At the LDA level, LiCrS2 in P-3m1 (on the lattice of LiCrSe2) shows a largest single-site spin moment (m_max) of 3.084 μ_B. Experimentally, unstrained LiCrS2 (P-3m1) has an ordered moment of 2.26 μB (for Cr, by neutron scattering).
At the mBJ level, Cs₂NaMnH₆ in No. 164 (biaxial ε_∥ = -3%, (0001) plane) shows a largest single-site spin moment (m_max) of 1.842 μ_B.
At the MS2 level, inverse trirutile Cr₂TeO₆ (AFM, alternating (100) planes) shows a largest single-site spin moment (m_max) of 2.756 μ_B. Experiment gives Cr2TeO6 (P42/mnm) an ordered moment of 2.45 μB (for Cr, 4.2 K).
At the r²SCAN level, MnSbS₂Br in No. 12 shows a largest single-site spin moment (m_max) of 4.483 μ_B.
At the optB86b-vdW+U+SOC level, CsK₂MnO₄ in No. 121 shows a largest single-site spin moment (m_max) of 1.923 μ_B and a maximum absolute m_orb over all atomic sites of 0.029 μ_B.
At the GGA-PBEsol level, the (001) facet of lacunar spinel V₄GaS₈ in No. 216 (4.8 Å thick layer) shows a largest single-site spin moment (m_max) of 0.703 μ_B, a density of electronic states g(E) within roughly 0.2 eV on either side of the Fermi level of 0.282 states/eV per atom and a spin polarization near the Fermi level of -11.21 %.
According to HSE, AuMnZrS₄ in No. 74 has a largest single-site spin moment (m_max) of 4.153 μ_B.
At the HSE level, TmLa₂O₄I in No. 123 shows a largest single-site spin moment (m_max) of 1.976 μ_B.
According to HSE12s, the (110) surface of Hf2ZrCo3 in P4/mmm (8.8 Å film) (remark: doubtful) has a largest single-site spin moment (m_max) of 1.829 μ_B.
At the HSE level, LiCu3MnSe4 in P-43m shows a largest single-site spin moment (m_max) of 4.075 μ_B.
At the BLYP level, Ca₂VO₃ in No. 71 (+1.6% [010] uniaxial strain) shows a largest single-site spin moment (m_max) of 2.405 μ_B.